Calculated properties

crystal & symmetry & functional & remark & result & experimental value \\
\hline
MgCdZn$_2$Se$_4$ & No. 121 & DFT-HSE06 & - & high-frequency dielectric constant 5.53; RI 2.35; optical anisotropy Δn 0.002; reflectivity below the band gap 0.163; electronic contribution to the polarizability 28.4 Å³ per formula unit & - \\
BaTi$_2$O$_5$ (barium dititanate) & No. 5 & DFT-r2SCAN & - & high-frequency dielectric constant 4.89; frequency of the lowest-lying optic mode at the zone centre 73 1/cm; wavenumber of the highest vibrational mode at the Brillouin zone center with TO–LO splitting 888 1/cm; average frequency ω$_{avg}$ of the polar lattice vibrations 134 1/cm & - \\
Ba$_2$MnIrO$_6$ & No. 225 & DFT-HSE06 & - & high-frequency dielectric constant 6.11; RI 2.47; optical anisotropy Δn 0.000; reflectivity below the band gap 0.180; electronic contribution to the polarizability 20.4 Å³ per formula unit & - \\
HfO(SO$_4$) (hafnium oxysulfate) & No. 62 & DFT-HSE06 & - & high-frequency dielectric constant 2.64; RI 1.62; optical anisotropy Δn 0.063; reflectivity below the band gap 0.057; electronic contribution to the polarizability 9.36 Å³ per formula unit & - \\
Pb$_2$ZrTiO$_6$ (PZT 50/50) & No. 107 & DFT-HSE06 & - & high-frequency dielectric constant 5.59; RI 2.36; optical anisotropy Δn 0.038; reflectivity below the band gap 0.164; electronic contribution to the polarizability 19.6 Å³ per formula unit & PbZr0.5Ti0.5O3 (alloy, P4mm): refractive index = 2.54 (film, ellipsometry at 633 nm); PbZr0.5Ti0.5O3 (perovskite, P4mm): electronic permittivity = 5.64 (film, spectroscopic ellipsometry) \\
half-Heusler NbIrGe & F-43m & DFT-r2SCAN & - & high-frequency dielectric constant 18.9; ε$_{ionic}$ 9.03; RI 4.35; optical anisotropy Δn 0.000; reflectivity below the band gap 0.392; electronic contribution to the polarizability 11.0 Å³ per formula unit & - \\
Bi(CO$_3$)F & No. 189 & DFT-r2SCAN & has imaginary modes & high-frequency dielectric constant 4.17; RI 2.04; optical anisotropy Δn 0.235; reflectivity below the band gap 0.117; electronic contribution to the polarizability 8.67 Å³ per formula unit; highest infrared-active longitudinal optical mode frequency 1565 1/cm & - \\
Ba$_2$YFeO$_5$ & No. 14 & DFT-HSE06 & - & high-frequency dielectric constant 3.80; RI 1.95; optical anisotropy Δn 0.035; reflectivity below the band gap 0.104; electronic contribution to the polarizability 17.3 Å³ per formula unit & - \\